First-principles data

| Compound | Symmetry | Case | Theory | Result | experimental value |
|---|---|---|---|---|---|
| tetragonal CaCoSi | P4/nmm | - | DFT-r2SCAN | enthalpy of formation -0.48 eV per atom | - |
| K3BC2N2 | Imm2 | species: O2 | r2SCAN+rVV10 | exothermicity of the O2 uptake reaction 9.16 eV per molecule; first-step O2 uptake by mass 12.3 % | - |
| tetragonal Ti2HfCN2 | I4mm | - | SevenNet-l3i5 (machine-learned potential) | minimum optical phonon frequency ω_min at the Γ point (imaginary modes negative) 138.5 cm^-1 | - |
| L12 Pd3Ti | Pm-3m | - | DFT-PBE | Fermi velocity averaged over the Fermi surface 2.371 10⁵ m/s | - |
| trigonal Ge2Cl | P-3m1 | - | r2SCAN+D4 | net spin moment 0.00 μB per atom | - |
| tetragonal Zr2Ir | I4/mcm | - | DFT (LDA) | near-Fermi-level density of states (DOS, window half-width ≈ 0.4 eV) 1.125 states/eV per atom | - |
| rhombohedral CuFe2O3 | R3m | - | r2SCAN+U | calculated density 5.51 g cm⁻³; E_compound − E_competing phases 150 meV atom⁻¹ | - |
| monoclinic Ag2HgO2 | C2/c | - | DFT-r2SCAN | net spin moment 0.00 μB per atom | - |
| hexagonal GdAuBi | P6_3/mmc | - | DFT-r2SCAN | calculated density 11.74 g cm⁻³; E_compound − E_competing phases 33 meV atom⁻¹; crystal binding energy relative to isolated atoms 4.03 eV per atom; DOS at the Fermi level 0.04 per eV per atom | - |
| monoclinic PNO4 | P2_1/c | - | r2SCAN+rVV10 | calculated density 2.34 g cm⁻³; E_compound − E_competing phases 60 meV atom⁻¹; crystal binding energy relative to isolated atoms 4.58 eV per atom | - |
| BiOAt | Pnma | - | DFT-HSE06 | theoretical direct gap E_g^dir 2.25 eV | - |
| tetragonal ZnP2O6 | I-42m | - | DFT-r2SCAN | volume 18.6 Å³/atom | ZnP2O6 (C2/c): volume 11.31 Å³/atom (diffraction) |
| tetragonal YCuAs2 | P4/nmm | - | r2SCAN+rVV10, from the Fermi surface | mean free-carrier plasma frequency ω_pl 5.46 eV | - |
| Ag2ZnGeS4 | I-42m | - | DD-RSH-CAM with spin-orbit coupling | theoretical electronic band gap 2.17 eV | band gap 2.5 eV (tetragonal) |
| ThFe5 | P6/mmm | - | phonons alone in PBEsol, with the spins held in order, at 300 K | ρ_ph(300 K) 29.84 μΩ·cm; phonon-limited electron mean free path at 300 K 3.9 nm | - |
| LiCu3Se2 | C2/m | - | r2SCAN+rVV10 | enthalpy of formation -0.41 eV per atom | - |
| hexagonal LiZnSb | P63mc | - | DFT-PBE | calculated density 5.18 g cm⁻³; E_compound − E_competing phases -37 meV atom⁻¹; crystal binding energy relative to isolated atoms 2.17 eV per atom | density 5.222 g/cm³ (GaGeLi type) |
| cubic TiPdAl2 | Fm-3m | P = 4.5 GPa | DFT-r2SCAN | theoretical electronic band gap 0.00 eV | - |
| tetragonal ScAlN2 | P4/mmm | -0.5% uniaxial strain parallel to [110] | DFT-PBEsol | bulk elastic modulus 229 GPa | - |
| triclinic KBa4Ta3S12 | P1 | - | r2SCAN+rVV10 | net spin moment 0.00 μB per atom | - |
| HgZnS2 | P3m1 | - | DFT-PBE | enthalpy of formation -0.47 eV per atom | - |
| rhombohedral DyBS3 | R-3 | - | r2SCAN+rVV10 | calculated density 4.20 g cm⁻³; E_compound − E_competing phases 170 meV atom⁻¹ | - |
| La2GdN3 | P-3m1 | - | DFT-r2SCAN | calculated density 7.53 g cm⁻³; E_compound − E_competing phases 27 meV atom⁻¹; crystal binding energy relative to isolated atoms 5.95 eV per atom | - |
| B2AsSb | R3m | at 8 GPa | PET-OMat-S (machine-learned potential) | volume 15.2 Å³/atom | - |
| tetragonal YNi2SiP | I4mm | - | DFT-PBEsol | electrical resistivity due to phonon scattering at 300 K along the least resistive direction 8.44 μΩ·cm; ρ_max/ρ_min over crystal directions 2.00; ρ_ph(77 K) from Ziman's resistivity formula 1.52 μΩ·cm; phonon-limited TCR at 300 K 0.39 % per K; Drude relaxation time at 300 K 18.1 fs; plasma frequency (PBEsol) 4.62 eV | - |
| cubic Ni6Ga2B | Fm-3m | - | r2SCAN, from the optical spectrum | Drude plasma energy ħω_p 3.59 eV | - |
| tetragonal Li3Hg | I4/mmm | - | DFT-r2SCAN | calculated density 5.29 g cm⁻³; E_compound − E_competing phases 14 meV atom⁻¹; crystal binding energy relative to isolated atoms 1.57 eV per atom; DOS at the Fermi level 0.35 per eV per atom | - |
| BaSrNCl | P21/m | - | r2SCAN, of the electrons alone | birefringence 0.144; refr. index 2.141 | - |
| ReTc5Sn2As12 | Cmc21 | - | DFT-r2SCAN | high-frequency dielectric constant 24.89 | - |
| β-InSe | - | isolated sheet, thickness 1 layer | PBE+D3(BJ) | cleavage energy E_cl 0.30 J m-2 | - |
| V2B2C | R-3m | - | DFT-r2SCAN | shear modulus G 203 GPa; Young modulus 495 GPa | - |
| rock-salt ZrN | Fm-3m | at 2.5 GPa | PET-OMAD-S (machine-learned potential) | Hill-averaged shear modulus G_H 139.4 GPa; VRH Young's modulus 353.5 GPa; elastic tensor component C11 557.6 GPa; elastic tensor component C12 101.8 GPa; elastic tensor component C44 99.20 GPa; Poisson's ratio (Hill) 0.268 | ZrN (Fm-3m) at ambient pressure: shear modulus 160 GPa, C44 138 GPa (295 K, neutron scattering), Poisson's ratio 0.25; ZrN (fcc, Fm-3m) at ambient pressure: Young's modulus 510 GPa; ZrN (rock salt, Fm-3m) at ambient pressure: C11 471 GPa, C12 88 GPa |